Calculations on a dittmarite-type NH4CoPO4·H2O(110) slab (H-terminated, with half a layer of H, O and O beneath, from the bulk band edges) with HSE06 yield a surface IP of 5.86 eV. Calculations on La4AgGa2 [R-3m] with r2SCAN yield a (ρλ)_max (worst transport axis) of 28.4 ×10⁻¹⁶ Ω m² and a degree of transport spin polarisation of 31 %. With r2SCAN, we obtain for orthorhombic intermetallic Ba2Pt3Zn [Pmm2] an elastic tensor component C44 of 22.8 GPa, an elastic tensor component C55 of 21.1 GPa and an elastic tensor component C66 of 24.3 GPa. With r2SCAN, we obtain for Cs2AgF4 [Cmce] an rms displacement u_rms of Cs along [100] at T = 298 K of 0.127 Å, a r.m.s. amplitude of vibration of cesium parallel to the b axis at 298 K of 0.153 Å, an rms thermal displacement of Cs atoms parallel to c at 298 K of 0.153 Å, an rms displacement u_rms of Ag along [100] at T = 298 K of 0.116 Å, a r.m.s. amplitude of vibration of silver parallel to the b axis at 298 K of 0.108 Å and an rms thermal displacement of Ag atoms parallel to c at 298 K of 0.108 Å. Calculations on Mg6Ag5Bi [Immm] with r2SCAN yield an Im ε_inter at ħω = 0.5 eV of 100, an Im ε_inter at ħω = 0.75 eV of 78, an Im ε_inter at ħω = 1 eV of 55, an Im ε_inter at ħω = 1.25 eV of 37, an Im ε_inter at ħω = 1.5 eV of 34 and an Im ε_inter at ħω = 2 eV of 18. With r2SCAN, we obtain for Zr5Al3C2 [P21/m] an average volume per atom of 17.2 Å3/atom. Calculations on hexagonal LaHICl [P63mc] (300 K) with r2SCAN+rVV10 yield a median group speed of heat-carrying modes in the direction of poorest heat conduction of 1.3 km s⁻¹ and a median heat-carrier lifetime in the least thermally conductive direction of 61 ps. With HSE06, we obtain for CdPb2I6 [C2/m] a computed Eg (direct) of 3.205 eV. With r2SCAN, we obtain for trigonal barium hafnium zirconium oxide (Ba3HfZr2O9) [P-3m1] an n-type DOS effective mass of 1.5 mₑ, a NC (300 K) of 4.6e+19 cm⁻³, a gap to the next-higher conduction band of 0.00 eV, a mh* of 2.0 mₑ, a mdh* of 6.8 mₑ and an effective valence band density of states (300 K) of 4.5e+20 cm⁻³. Calculations on orthorhombic cobalt iron chloride (Co2FeCl6) [Ibam] with r2SCAN+U+rVV10 yield a convex hull distance ΔE_hull of 93 meV atom⁻¹ and a ρ of 2.79 g/cm³. Calculations on tetragonal Ag2AlSbTe4 [I-4] with r2SCAN+rVV10 yield a band gap pressure coefficient of -44.7 meV/GPa, a computed derivative of the band gap with respect to ln V of 1.95 eV, a computed slope of the minimum direct gap vs. ln(V/V0) of 1.08 eV and a bulk modulus −V(∂P/∂V) of 43.7 GPa. With HSE06, we obtain for YO2 [C2/m] a computed Eg (direct) of 5.922 eV. With r2SCAN, we obtain for orthorhombic samarium iridium antimonide (SmIrSb) [Pnma] a ΔHf of -1.01 eV/atom. Calculations on orthorhombic uranium tantalum oxide (UTa3O10) [Fddd] with r2SCAN+U yield a computed bandgap of 1.93 eV. With r2SCAN+rVV10, we obtain for orthorhombic Sn3TeSe2 [Pnma] (temperature: 300) a κL along the highest-κ direction at 300 K (r2SCAN, BTE) of 1.95 W/m-K, an isotope-pure κph at T = 300 K, averaged over directions (BTE, r2SCAN) of 1.13 W/m-K, a 4ph scattering rate Γ_4ph normalised by the total rate for heat-carrying modes at 300 K (BTE with r2SCAN force constants) of 14.4 %, a phonon mean free path at 50% cumulative lattice thermal conductivity at 300 K (BTE, r2SCAN) of 15.8 nm, a κph,a (300 K, r2SCAN BTE) of 0.54 W/m-K and a κL along b at 300 K (r2SCAN, phonon BTE) of 1.95 W/m-K. With r2SCAN+U, we obtain for monoclinic calcium bismuth cobalt oxide (CaBiCoO5) [P21/c] an average Bader volume of Ca of 12.8 Å³, an average Bader volume of Bi of 14.0 Å³, an average Bader volume of Co of 9.4 Å³ and an average Bader volume of O of 16.9 Å³. With LDA, we obtain for tetragonal intermetallic RuAgZn2 [P4/mmm] a computed bandgap of 0.00 eV. With PBEsol, we obtain for monoclinic intermetallic Fe2Co2Cu5Au3 [Cm] (-1.5% equibiaxial strain in (001), other strain components zero) an average nearest-neighbor distance ⟨dNN⟩ of 2.455 Å, a minimum first-shell distance around Co of 2.323 Å and a longest Co–X distance (X = first-shell neighbor) of 2.852 Å. With r2SCAN, we obtain for tetragonal BaPt2GeSi [P4/nmm] an abs. cross section per particle volume (small sphere in water, 400–700 nm) of 28 μm²/μm³ and an abs. cross section per particle volume (small sphere in water, 700–1350 nm) of 5.0 μm²/μm³. Calculations on triclinic Ag2AlAsS4 [P1] with r2SCAN yield an elastic tensor component C44 of 16.1 GPa, an elastic tensor component C55 of 16.6 GPa, an elastic tensor component C66 of 13.9 GPa, an elastic tensor component C14 of 5.0 GPa, an elastic tensor component C15 of 5.6 GPa and an elastic tensor component C16 of 2.0 GPa. Calculations on monoclinic copper zinc indium sulfide (Cu2ZnIn2S5) [Cm] with r2SCAN+D3(BJ)-ATM yield an average volume per atom of 20.6 Å3/atom. Calculations on rhombohedral CsClF6 [R-3m] with PBEsol (remark: without LO-TO splitting) yield a highest phonon wavenumber at q = 0 (without LO–TO splitting) of 608 cm^-1. Calculations on CSe2 [P42/mnm] (at 3 GPa) with HSE12+SOC yield a computed Eg (direct) of 2.506 eV. Calculations on half-Heusler YPdBi with r2SCAN yield a computed min. direct gap of 0.18 eV and a computed SOC-corrected band gap of 0.06 eV. In the lab, it shows a band gap of 0.1 eV (4.6 K, scanning tunnelling spectroscopy). Calculations on orthorhombic calcium titanium oxide (CaTi2O5) [Pmmn] with r2SCANh yield a computed min. direct gap of 4.52 eV, a ρ of 3.51 g/cm³ and a formation energy with respect to competing phases of 24 meV atom⁻¹. With r2SCAN, we obtain for cubic intermetallic TiTaWMo [F-43m] a computed bandgap of 0.00 eV. Calculations on cubic intermetallic CsNa2Bi [Fm-3m] with MACE-MPA-0 (machine-learned potential) yield a longitudinal acoustic velocity (polycrystalline average) of 2.740 km s⁻¹, a transverse elastic wave velocity in the polycrystal of 1.494 km s⁻¹ and a Debye temperature (elastic) of 151.0 K. With r2SCAN, we obtain for hexagonal manganese zinc carbide (Mn3ZnC2) [P63/mmc] (nonmagnetic calculation) an average volume per atom of 9.9 Å3/atom. Calculations on cubic perovskite CsYbF3 [Pm-3m] with r2SCAN yield a compression modulus of 55 GPa. With r2SCAN, we obtain for orthorhombic scandium sulfide (Sc3S4) [Cmmm] a Re εr at 633 nm wavelength of 4.1 and an imaginary permittivity ε″ at 633 nm of 0.73. Calculations on hexagonal tantalum rhenium sulfide (Ta3ReS8) [P-6m2] (biaxially strained by +3% in the (0001) plane) with r2SCAN+D3(BJ) yield a unit cell dimension a of 3.404 Å, a c-axis lattice parameter of 24.07 Å, a ρ of 6.774 g/cm³, an average nearest-neighbor distance ⟨dNN⟩ of 2.470 Å, a minimum first-shell distance around Ta of 2.483 Å and a longest Ta–X distance (X = first-shell neighbor) of 2.493 Å. Calculations on a MgSc gate on a-HfSiO4 with r2SCAN with HSE06 band edges (remark: a learned potential made the glass; doubtful) yield a hole injection barrier of 5.06 eV.